First-principles data

Crystal  Symmetry  Theory  Result  experiment
Zr₂USe₆  P3̄1m  r2SCAN+rVV10 shifted to the HSE06 gap  refractive index in the long-wavelength limit 2.90; high-frequency dielectric constant 8.43; n at 589 nm 3.57; zero-frequency electronic birefringence Δn(0) 0.620; double refraction for 589 nm light 1.379; photon energy at which the direct absorption coefficient reaches 1 μm⁻¹ 1.80 eV  -
Cs₂(C₆HO₄Cl₂)₂(C₆H₂O₄Cl₂)·6H₂O  P1̄  r2SCAN+rVV10 shifted to the HSE06 gap  refractive index in the long-wavelength limit 1.96; high-frequency dielectric constant 3.85; n at 589 nm 2.53; zero-frequency electronic birefringence Δn(0) 0.241; double refraction for 589 nm light 0.904; photon energy at which the direct absorption coefficient reaches 1 μm⁻¹ 2.04 eV  -
GeV₄Se₄S₄  F4̄3m  r2SCAN shifted to the HSE06 gap  refractive index in the long-wavelength limit 3.64; high-frequency dielectric constant 13.3; n at 589 nm 3.72; photon energy at which the direct absorption coefficient reaches 1 μm⁻¹ 0.78 eV; theoretical absorption onset relative to the band gap 0.03 eV; photon energy at which the direct absorption coefficient reaches 10 μm⁻¹ 1.03 eV  -
Al₃Fe  P4₂/mnm  r2SCAN shifted to the HSE06 gap  refractive index in the long-wavelength limit 4.21; high-frequency dielectric constant 17.8; n at 589 nm 4.59; zero-frequency electronic birefringence Δn(0) 0.099; double refraction for 589 nm light 0.597; photon energy at which the direct absorption coefficient reaches 1 μm⁻¹ 1.47 eV  -
Ca₂RbCsSb₂  P4mm  r2SCAN+rVV10 shifted to the HSE06 gap  refractive index in the long-wavelength limit 2.43; high-frequency dielectric constant 5.89; n at 589 nm 2.82; zero-frequency electronic birefringence Δn(0) 0.002; double refraction for 589 nm light 0.028; photon energy at which the direct absorption coefficient reaches 1 μm⁻¹ 2.51 eV  -
alpha′-V₂NaO₅  -  r2SCAN+U shifted to the HSE06 gap  refractive index in the long-wavelength limit 2.47; high-frequency dielectric constant 6.12; zero-frequency electronic birefringence Δn(0) 0.996; double refraction for 589 nm light 2.258; photon energy at which the direct absorption coefficient reaches 1 μm⁻¹ 1.55 eV  electronic permittivity 4.9 (single crystal, along a, 300 K, oscillator fit to infrared reflectivity)
Fe₂Cs₂Br₇  Cm  r2SCAN+U+rVV10 shifted to the HSE06 gap  refractive index in the long-wavelength limit 1.83; high-frequency dielectric constant 3.36; n at 589 nm 2.84; zero-frequency electronic birefringence Δn(0) 0.144; double refraction for 589 nm light 2.294; photon energy at which the direct absorption coefficient reaches 1 μm⁻¹ 2.12 eV  -
Ba₃As₂O₈  R3̄m  r2SCAN shifted to the HSE06 gap  refractive index in the long-wavelength limit 1.79; high-frequency dielectric constant 3.22; n at 589 nm 1.81; zero-frequency electronic birefringence Δn(0) 0.013; double refraction for 589 nm light 0.013; Abbe number V_d 55  -